1. ScGaO3 (P63cm), holes: r²SCAN+SOC thermopower at 300 K for a doping level of 1e+18 cm⁻³ 774 μV K⁻¹, thermopower at 300 K for a doping level of 1e+19 cm⁻³ 575 μV K⁻¹, thermopower at 300 K for a doping level of 1e+20 cm⁻³ 378 μV K⁻¹, thermopower at 300 K for a doping level of 1e+21 cm⁻³ 187 μV K⁻¹
2. KLiReF6 (P-31c): r2SCAN electron density-of-states effective mass 32 m_e, effective density of states in the conduction band at 300 K 4.6e+21 cm⁻³, energy distance to the next-lowest conduction band with the same spin orientation 0.00 eV, absolute energy difference between the majority- and minority-spin conduction band edges 1.56 eV, hole density-of-states effective mass 31 m_e, VB effective density of states at 300 K 4.4e+21 cm⁻³
3. triclinic C12H14MnN4O14 (P-1): r²SCAN+U+rVV10 electron effective mass at 19° from the normal to the ac plane 1.1 m_e, m_e* at 13° from [10−1] 3.9 m_e, m_e* at 19° from [1−11] 12 m_e
4. TlPbSCl (P3m1): r²SCAN+SOC r2SCAN band gap with spin-orbit coupling 0.95 eV
5. DyAuSn (P63mc): r2SCAN mean ε2 over 800–2500 nm (interband only, no Drude term) 12
6. BaSr2TiSn2O9 (P3m1): PBEsol E_f -2.6 eV atom⁻¹
7. Ni(001) on LaGaO3(010) (orthorhombic perovskite structure): r²SCAN+rVV10 interface spacing 1.56 Å
8. tetragonal LaNi2GeSb (P4/nmm): PET-OMat-S (machine-learned potential) C44 21.43 GPa, Poisson's ratio (Voigt–Reuss–Hill average) 0.354, polycrystalline longitudinal sound velocity 4.297 km/s, transverse acoustic velocity v_T in polycrystalline form 2.042 km/s, Debye temperature from elastic constants 257.3 K
9. monoclinic BaPuO2(TeO3)2 (C2/m): r²SCAN+rVV10 ⟨q_Bader⟩(Ba) 1.67 e, ⟨q_Bader⟩(Pu) 2.74 e, ⟨q_Bader⟩(Te) 2.36 e, ⟨q_Bader⟩(O) -1.14 e
10. tetragonal CaLaFeO4 (P4/nmm): HSE06 fit to orders, Monte Carlo (remark: classical, and 476 K with the quantum factor) Néel temperature T_N from a fit to HSE06 energies of magnetic orderings 340 K [experiment: CaLaFeO4 (phase not stated): Néel temperature 373 K]
11. triclinic C30H40CoN6 (P-1): HSE06 computed E_gap 3.8 eV
12. rhombohedral praseodymium formate (R3m): r2SCAN highest linear electro-optical (Pockels) coefficient 3.74 pm/V, maximum n³r 18.6 pm/V, maximum n³r/ε with ε along the applied field 2.58 pm/V
13. hexagonal GdYAl6 (P-6m2): r2SCAN average Bader volume per Gd atom 18.9 Å^3, average Bader volume per Y atom 16.6 Å^3, average Bader volume per Al atom 20.4 Å^3
14. orthorhombic LaPd4Au (Cmmm): r2SCAN occupation n_5d per Au atom 9.7, occupied Au 5d band center relative to the Fermi level -4.45 eV
15. orthorhombic YSc15Mo8O48 (Fmm2), (1 0 0) facet: r2SCAN surface energy per unit area 0.9 J/m2
16. half-Heusler yttrium palladium bismuthide (F-43m): r²SCAN+SOC (remark: The undoped crystal's own electrons and holes change the coefficient by 10 μV/K or more up to 10¹⁹ per cm³ at 300 K, up to 10²⁰ at 600 K and up to 10²⁰ at 900 K, and the second set's often at heavier doping and lower temperature too. Those values, of which some even have their sign reversed, hang on the gap, and on giving electrons and holes the same relaxation time. HSE06 gives these bands a gap of 0.12 eV) ratio of electrical conductivity to relaxation time at 300 K without doping 1.0 ×10¹⁸ per Ω m s, ratio of electrical conductivity to relaxation time at 600 K without doping 4.1 ×10¹⁸ per Ω m s, ratio of electrical conductivity to relaxation time at 900 K without doping 8.5 ×10¹⁸ per Ω m s
17. Ruddlesden-Popper Sr3Fe2O7: r2SCAN (remark: the magnetic order is undecided) highest magnetic moment on any atom 3.16 μ_B, magnetization 0.00 T, absolute spin polarisation at the Fermi level 0.00 %, magnetic energy difference ΔE = E_other − E_FM (lowest-energy other order) -1 meV per magnetic atom [experiment: ordered moment 3.58 μB (for Fe, give or take 0.11, the in-plane moment of an elliptical helix, smaller along c, at 10 K, by neutron diffraction, on a single crystal)]
18. tetragonal Ta4CoSi (I422): r2SCAN elastic shear modulus 114 GPa, Young's modulus 292 GPa
19. orthorhombic Mo2PtNi (Pmm2): PET-OMat-S (machine-learned potential) bulk elastic modulus 245 GPa
20. Si1−xSnx (x = 0.09375)–Si1−xGex (x = 0.53125) heterointerface, coherently strained to (110)-oriented Si0.75Ge0.25: HSE06+SOC computed energy gap of the second layer 0.836 eV
21. monoclinic FeCH3PO3·H2O (P21): r²SCAN+rVV10 magnetic ordering temperature in the mean-field approximation 35 K, Weiss constant θ -56 K, magnon bandwidth W 6.1 meV, spin-wave velocity v_sw (maximum) 2.2 km/s
22. tetragonal VFeCo (I4mm): r2SCAN lightness in the CIE L*a*b* color space 78, a* 3, yellowness (b*) -2, CIELAB chroma C* 4
23. monoclinic Pt2Cu5 (C2/m): r2SCAN distance between nearest copper atoms 2.50 Å, Pt–Cu nearest-neighbor distance 2.56 Å
24. amorphous 96.4ZrO2-3.6Nb2O5 (mol%): r²SCAN+rVV10 (remark: a learned potential made the glass) volumetric mass density 5.506 g/cm^3, Young's modulus 140.179 GPa, average number of nearest neighbors per cation 6.569, average distance between bonded atoms 2.122 Å, ΔE_form -3.601 eV atom⁻¹
25. monoclinic K2PbHfTe4 (P2/m), at 0.5 GPa: PBEsol volume 33 Å3/atom
26. Y3PdZn3Si2 (P-62m): r2SCAN SC gap 0.071 meV, London penetration depth λ_L 83 nm, coherence length ξ 730 nm, electronic specific heat coefficient γ including electron-phonon enhancement 15 mJ/(K² mol of formula units), N_↑(E_F) + N_↓(E_F) 0.48 per eV per atom, ω_p 2.9 eV
27. Na2Cu2PuS4 (C2/m): r2SCAN spacing between the uppermost valence band and the next one of like spin 0.07 eV
28. orthorhombic YMnIr (Imma): r2SCAN computed band gap including spin-orbit coupling 0.00 eV
29. orthorhombic GaAl3N4 (Pmn21), holes in the valence band: r²SCAN+SOC thermopower at 300 K for a doping level of 1e+18 cm⁻³ 550 μV K⁻¹, thermopower at 300 K for a doping level of 1e+19 cm⁻³ 354 μV K⁻¹, thermopower at 300 K for a doping level of 1e+20 cm⁻³ 175 μV K⁻¹, thermopower at 300 K for a doping level of 1e+21 cm⁻³ 92 μV K⁻¹
30. hexagonal AlB3N3Sb (P-6m2), fixed AlB3N3As cell: rev-vdW-DF2 589 nm reflectivity 27.39 %, RI at 589 nm 3.084, Im(ñ) at 589 nm 0.557, RI at 193 nm 1.869, Im(ñ) at 193 nm 1.920
31. rhombohedral Li4OsH6 (R-3c): r2SCAN root mean square atomic displacement (Li, ∥ c, 298 K) 0.160 Å, Li RMS displacement ⊥ c at 298 K 0.159 Å, root mean square atomic displacement (Os, ∥ c, 298 K) 0.094 Å, Os RMS displacement ⊥ c at 298 K 0.092 Å, root mean square atomic displacement (H, ∥ c, 298 K) 0.176 Å, H RMS displacement ⊥ c at 298 K 0.178 Å
32. Cs2AgAs (Cmcm): r2SCAN volume 37 Å3/atom